Q: What does r2SCAN+rVV10 with HSE06 band edges give for an orthorhombic SrCO₃ (101)/cubic ZrO₂ (110) heterostructure?
A: The valence offset (film less substrate) is -1.00 eV and the conduction offset (film less substrate) is 0.40 eV.

Task: estimate the r2SCAN+rVV10 result for Ni₃P₂Se₈ (space group P-3m1) (calculated at 300 K).
Answer: lattice thermal conductivity 1.8 W/(m K), isotopically pure lattice thermal conductivity 1.8 W/(m K), lattice thermal conductivity in 100 nm grains 1.2 W/(m K), lattice thermal diffusivity 1.1 mm²/s, isochoric heat capacity 1.60 MJ/(m³ K) and heat capacity weighted anharmonic linewidth percent of frequency 1.4

Q: What does r²SCAN give for half-Heusler TiPtSn (space group F-43m) (at 300 K)?
A: The frequency below which heat is carried (50%) is 53 cm-1 and the frequency below which heat is carried (90%) is 115 cm-1.

Task: estimate the TASK result for ordered Ga₀.₇₅Al₀.₂₅N (space group I-42m) (under uniaxial strain of -3% in the [001] direction).
Answer: calculated band gap 3.5 eV
When Ga0.75Al0.25N (alloy, P63mc) is measured, the band gap is 3.95 eV (film, 106 nm, 300 K, spectroscopic ellipsometry).

Task: estimate the HSE result for CsLiSO₃·2H₂O (space group Cm).
Answer: calculated band gap 5.9 eV

Q: What does r2SCAN+rVV10 give for the Coᵢ defect in TaTe₄ (space group P4/mcc)?
A: The binding energy of one added Co atom is -0.81 eV, the volume that one added Co atom takes up is 23.8 Å³ and the change of the cell's net moment with one Co atom added is 1.19 μB.

Q: What does r²SCAN give for Li₃Ho₃ZrS₈ (space group R-3m)?
A: The electron density of states mass is 0.66 m_e, the effective density of conduction states at 300 K is 1.4e+19 per cm³, the distance to the next conduction band is 0.09 eV, the hole mass is 1.0 m_e, the hole density of states mass is 3.2 m_e and the effective density of valence states at 300 K is 1.4e+20 per cm³.

Task: estimate the r²SCAN result for Sc2Hf2Sn2C (space group I4/mmm).
Answer: volume 21 Å³ per atom

Q: What does MS2 give for WPt₆Ga (space group P4/mmm)?
A: The energy of formation is -0.3 eV per atom.

Task: estimate the r2SCAN, harmonic result for CaZn₅ (space group P6/mmm).
Answer: lowest optical phonon at Γ (negative if imaginary) by r2SCAN 87 cm⁻¹, highest phonon at Γ without the LO shift by r2SCAN 235 cm⁻¹, lowest phonon among the waves that double the cell (negative if imaginary) by r2SCAN 51 cm⁻¹, most imaginary phonon (negative, or 0 if there is none) by r2SCAN 0 cm⁻¹, top of the phonon spectrum by r2SCAN 254 cm⁻¹ and mean phonon frequency by r2SCAN 138 cm⁻¹

Q: What does HSE give for the (100) facet of ScAsS (space group P4/nmm) (9.1 Å thick film)?
A: The calculated band gap is 0.0 eV.

Task: estimate the r2SCAN-L result for Al₄Se₃Po₂ (space group C2/m).
Answer: density of states within about 0.2 eV of the Fermi level 0.278 states/eV per atom

Q: What does r²SCAN give for the neutral Vac_Ca defect in Ca₄Al₆O₁₃ (space group I-43m) (calcium-rich environment)?
A: The defect formation energy is 10.4 eV.

Task: estimate the r²SCAN result for GeSi₅ (space group Imm2).
Answer: calculated smallest direct gap 1.264 eV

Q: What does r²SCAN give for DyNiGe₃ (space group Cmmm)?
A: The field gradient Vzz (Ni) is -3.45 ×10²¹ V/m², the field gradient's asymmetry (Ni) is 0.09, the quadrupole coupling size (Ni) is 13.5 MHz and the highest NQR line (Ni) is 6.77 MHz.

Q: What does r2SCAN+rVV10 give for TlS₃Cl (space group P-1)?
A: The calculated band gap is 2.2 eV.